compound  space group  experimental value  functional  remark  formation energy from the elements [eV atom⁻¹]
Ag4 P2 Sr1  R-3m  -  r2SCAN  -  -0.34
Cs2 Mn1 Se4 Si1  Fddd  -  r2SCAN+rVV10  -  -1.12
CsPbI3  Cmcm  CsPbI3 (Pnma): formation enthalpy = -538.9 kJ/mol (solution calorimetry in DMSO)  PBEsol  -  -1.20
I8 K6 Yb1  Fm-3m  -  r2SCAN+rVV10  -  -1.69
Ca1 P1 Pt1  P-6m2  -  WC  -  -1.16
Al1 Fe2 Si1  P4/mmm  -  r2SCAN  -  -0.25
BeCuGaTe3  Cm  -  PBEsol+D3(BJ)  -  -0.20
Bi1 Si2 Sr6  Immm  -  r2SCAN  -  -0.56
Se4 Sn1 W1  P2/m  -  vdW-DF-cx  doubtful: it includes the strain energy of another functional's geometry  -0.28
Bi1 Lu5 O21 Pt1 Sn5  P-3m1  -  r2SCAN  -  -2.50
TiW2NbC4  Pmm2  -  r2SCAN+SOC  -  -0.38
Al2 Fe1 Mn1 Rh2 Ti2  P-4m2  -  r2SCAN  -  -0.68
Hf3AgC  Cmcm  -  r2SCAN  -  -0.48
Li7 Np1 S6  R3  -  r2SCAN  -  -1.49
Ba4 F10 K1  I4/m  -  r2SCAN  -  -3.70
Al1 Nb1 O6 Ti1  P4_2nm  -  r2SCAN  -  -3.13